| compound | space group | functional | result | expt. |
|---|---|---|---|---|
| calcite-type iron borate | R$\bar{3}$c | B3LYP | site-resolved spin magnetic moment of Fe 4.04 Bohr magnetons | ordered moment = 4.7 μB (for Fe, at 77 K) |
| La4ScMg | P4/mmm | r²SCAN | shear modulus 18.6 GPa; modulus of elasticity 45.5 GPa; Poisson coefficient 0.23; ρ 5.16 g/cm3; bulk modulus under hydrostatic loading 27.4 GPa; universal elastic anisotropy (A$_U$) 3.1 | - |